With PET-OMAD-S (machine-learned potential), we obtain for niobium(II) oxide (NbO) (Pm-3m, no. 221) a min. optical phonon freq. at Γ (imag. as negative) of 141.4 1/cm, an average linear thermal expansion coefficient at 300 K of 5.584 ×10⁻⁶ K⁻¹, a mode-averaged Grüneisen parameter at T = 300 K of 1.435, a molar heat capacity at constant pressure and 300 K of 41.14 J/(mol K) and a 298.15 K entropy of 42.98 J/(mol K). Measurements on it find a linear thermal expansion coefficient of 4.8 10⁻⁶/K (295 to 1123 K, quoted in a table), a heat capacity of 9.86 cal/(mol K) (298 K) and a standard entropy of 50 J/(mol K) (298 K).
With PET-OMAD-S (machine-learned potential), we obtain for GaAl3As4 (P-4m2, no. 115) a min. optical phonon freq. at Γ (imag. as negative) of 69.03 1/cm, an average linear thermal expansion coefficient at 300 K of 4.504 ×10⁻⁶ K⁻¹, a mode-averaged Grüneisen parameter at T = 300 K of 0.550, a molar heat capacity at constant pressure and 300 K of 180.08 J/(mol K) and a 298.15 K entropy of 236.64 J/(mol K).
Calculations on Ga2AlP2Sb (P3m1, no. 156) with PET-OMAD-S (machine-learned potential) yield a min. optical phonon freq. at Γ (imag. as negative) of 52.72 1/cm, an average linear thermal expansion coefficient at 300 K of 3.557 ×10⁻⁶ K⁻¹, a linear thermal expansion coefficient perpendicular to the c axis at 300 K of 6.128 ×10⁻⁶ K⁻¹, a c-axis coefficient of thermal expansion (CTE) at 300 K of -1.585 ×10⁻⁶ K⁻¹, a mode-averaged Grüneisen parameter at T = 300 K of 0.446 and a molar heat capacity at constant pressure and 300 K of 134.10 J/(mol K).
Calculations on HgZn2S2Te (P3m1, no. 156) with PBEsol yield a min. optical phonon freq. at Γ (imag. as negative) of 30.21 1/cm, an average linear thermal expansion coefficient at 300 K of 6.163 ×10⁻⁶ K⁻¹, a mode-averaged Grüneisen parameter at T = 300 K of 0.685, a molar heat capacity at constant pressure and 300 K of 141.36 J/(mol K) and a 298.15 K entropy of 231.72 J/(mol K).
Calculations on NbIr (P4/mmm) with PBEsol yield a min. optical phonon freq. at Γ (imag. as negative) of 151.4 1/cm, an average linear thermal expansion coefficient at 300 K of 7.046 ×10⁻⁶ K⁻¹, a linear thermal expansion coefficient perpendicular to the c axis at 300 K of 7.399 ×10⁻⁶ K⁻¹, a c-axis coefficient of thermal expansion (CTE) at 300 K of 6.340 ×10⁻⁶ K⁻¹, a mode-averaged Grüneisen parameter at T = 300 K of 2.285 and a molar heat capacity at constant pressure and 300 K of 49.54 J/(mol K).
Calculations on Heusler TiNi2Al with PBEsol yield a min. optical phonon freq. at Γ (imag. as negative) of 117.1 1/cm, an average linear thermal expansion coefficient at 300 K of 10.90 ×10⁻⁶ K⁻¹, a mode-averaged Grüneisen parameter at T = 300 K of 1.877, a molar heat capacity at constant pressure and 300 K of 94.92 J/(mol K) and a 298.15 K entropy of 116.68 J/(mol K).
With PBEsol, we obtain for lithium zinc phosphide (LiZnP) (F-43m, no. 216) (under 6 GPa pressure) a min. optical phonon freq. at Γ (imag. as negative) of 268.4 1/cm, an average linear thermal expansion coefficient at 300 K of 10.54 ×10⁻⁶ K⁻¹, a mode-averaged Grüneisen parameter at T = 300 K of 1.221, a molar heat capacity at constant pressure and 300 K of 63.78 J/(mol K) and a 298.15 K entropy of 67.50 J/(mol K).
Calculations on half-Heusler TiRhSb with PBEsol yield a min. optical phonon freq. at Γ (imag. as negative) of 208.7 1/cm, an average linear thermal expansion coefficient at 300 K of 7.101 ×10⁻⁶ K⁻¹, a mode-averaged Grüneisen parameter at T = 300 K of 1.623, a molar heat capacity at constant pressure and 300 K of 70.26 J/(mol K) and a 298.15 K entropy of 90.72 J/(mol K).
Calculations on hcp elemental magnesium (Mg) with PBEsol yield a min. optical phonon freq. at Γ (imag. as negative) of 126.4 1/cm, an average linear thermal expansion coefficient at 300 K of 23.32 ×10⁻⁶ K⁻¹, a linear thermal expansion coefficient perpendicular to the c axis at 300 K of 20.69 ×10⁻⁶ K⁻¹, a mode-averaged Grüneisen parameter at T = 300 K of 1.516, a molar heat capacity at constant pressure and 300 K of 24.51 J/(mol K) and a 298.15 K entropy of 31.52 J/(mol K). Experimentally, Mg (P63/mmc) has a linear thermal expansion coefficient of 27.1 10⁻⁶/K (hcp, 293 to 473 K), a linear thermal expansion coefficient of 26.1 10⁻⁶/K (hcp, single crystal, in the basal plane, 293 to 373 K, direct dilatometry), a Grüneisen parameter of 1.42, a heat capacity of 25.4 J/(mol K) (hcp, 298 K) and a standard entropy of 7.77 cal/(mol K) (298 K, heat capacity integration).
With PBEsol, we obtain for layered lithium cobaltate (LiCoO2) (R-3m, no. 166) a min. optical phonon freq. at Γ (imag. as negative) of 247.3 1/cm, an average linear thermal expansion coefficient at 300 K of 11.29 ×10⁻⁶ K⁻¹, a linear thermal expansion coefficient perpendicular to the c axis at 300 K of 7.959 ×10⁻⁶ K⁻¹, a c-axis coefficient of thermal expansion (CTE) at 300 K of 17.95 ×10⁻⁶ K⁻¹, a mode-averaged Grüneisen parameter at T = 300 K of 1.388 and a molar heat capacity at constant pressure and 300 K of 72.84 J/(mol K). When it is measured, the linear thermal expansion coefficient is 13 10⁻⁶/K (polycrystal, 95% dense, 323 to 673 K, dilatometry) and the heat capacity is 71.56 J/(mol K) (298.15 K, adiabatic calorimetry).
Calculations on molybdenum diboride (MoB2) (P6_3/mmc, no. 194) with PBEsol yield a min. optical phonon freq. at Γ (imag. as negative) of 203.5 1/cm, an average linear thermal expansion coefficient at 300 K of 3.974 ×10⁻⁶ K⁻¹, a linear thermal expansion coefficient perpendicular to the c axis at 300 K of 3.958 ×10⁻⁶ K⁻¹, a c-axis coefficient of thermal expansion (CTE) at 300 K of 4.007 ×10⁻⁶ K⁻¹, a mode-averaged Grüneisen parameter at T = 300 K of 1.251 and a molar heat capacity at constant pressure and 300 K of 48.03 J/(mol K). In experiments on MoB2 (AlB2 type, P6/mmm), the linear thermal expansion coefficient is 7.7 10⁻⁶/K. In experiments on MoB2 (P6/mmm), the linear thermal expansion coefficient is 6.4 10⁻⁶/K (in the basal plane, 300 K, high-temperature X-ray powder diffraction). In experiments on MoB2 (phase not stated), the linear thermal expansion coefficient is 10 10⁻⁶/K (along c, 300 to 900 K).
Calculations on CaSn (Cmcm, no. 63) with PBEsol yield a min. optical phonon freq. at Γ (imag. as negative) of 53.11 1/cm, an average linear thermal expansion coefficient at 300 K of 15.67 ×10⁻⁶ K⁻¹, a mode-averaged Grüneisen parameter at T = 300 K of 1.416, a molar heat capacity at constant pressure and 300 K of 49.92 J/(mol K) and a 298.15 K entropy of 81.58 J/(mol K). In the lab, it shows a standard entropy of 70.7 J/(mol K) (298 K).
With PBEsol, we obtain for antiperovskite Ca3NBi (Pm-3m, no. 221) a min. optical phonon freq. at Γ (imag. as negative) of 100.4 1/cm, an average linear thermal expansion coefficient at 300 K of 13.14 ×10⁻⁶ K⁻¹, a mode-averaged Grüneisen parameter at T = 300 K of 1.399, a molar heat capacity at constant pressure and 300 K of 116.00 J/(mol K) and a 298.15 K entropy of 158.95 J/(mol K).
Calculations on sodium bismuth disulfide (NaBiS2) (R-3m, no. 166) with PET-OMAD-S (machine-learned potential) yield a min. optical phonon freq. at Γ (imag. as negative) of 92.83 1/cm, an average linear thermal expansion coefficient at 300 K of 23.13 ×10⁻⁶ K⁻¹, a linear thermal expansion coefficient perpendicular to the c axis at 300 K of 17.30 ×10⁻⁶ K⁻¹, a c-axis coefficient of thermal expansion (CTE) at 300 K of 34.79 ×10⁻⁶ K⁻¹, a mode-averaged Grüneisen parameter at T = 300 K of 1.706 and a molar heat capacity at constant pressure and 300 K of 98.52 J/(mol K).
Calculations on half-Heusler ScPtSb (F-43m) with PET-OMAD-S (machine-learned potential) yield a min. optical phonon freq. at Γ (imag. as negative) of 152.2 1/cm, an average linear thermal expansion coefficient at 300 K of 8.548 ×10⁻⁶ K⁻¹, a mode-averaged Grüneisen parameter at T = 300 K of 1.542, a molar heat capacity at constant pressure and 300 K of 71.79 J/(mol K) and a 298.15 K entropy of 105.54 J/(mol K).
Calculations on CuAu-ordered GaInSb2 with PBEsol yield a min. optical phonon freq. at Γ (imag. as negative) of 41.76 1/cm, an average linear thermal expansion coefficient at 300 K of 5.866 ×10⁻⁶ K⁻¹, a mode-averaged Grüneisen parameter at T = 300 K of 0.646, a molar heat capacity at constant pressure and 300 K of 96.40 J/(mol K) and a 298.15 K entropy of 167.56 J/(mol K).